## H18RuC5SN5Cl3O3 (P21, 72 atoms per cell, 100 K, diffraction)
Measured results
volume of the conventional unit cell: 754.1 Å³

## TiFe2O5 (Cmcm, Z = 4, diffraction)
Measured results
volume of the conventional unit cell: 364.7 Å³

## PdTe2 (CdI2 type, P-3m1, 3 atoms per cell)
Measured results
volume of the conventional unit cell: 72.34 Å³

## CsH5S2N2O6 (P212121, 64 atoms per cell, 295 K, diffraction)
Measured results
volume of the conventional unit cell: 812.2 Å³

## Cs2SnGe3O9 (P63/m, 30 atoms per cell, diffraction)
Measured results
volume of the conventional unit cell: 481.7 Å³

## UH14C4S2N2O11 (C2/c, 136 atoms per cell, 150 K, diffraction)
Measured results
volume of the conventional unit cell: 1277 Å³

## SmOF (rhombohedral, R-3m, Z = 6, hexagonal axes)
Measured results
volume of the conventional unit cell: 257.1 Å³

## La2Ni7 (P63/mmc, Z = 4, diffraction)
Measured results
volume of the conventional unit cell: 547.5 Å³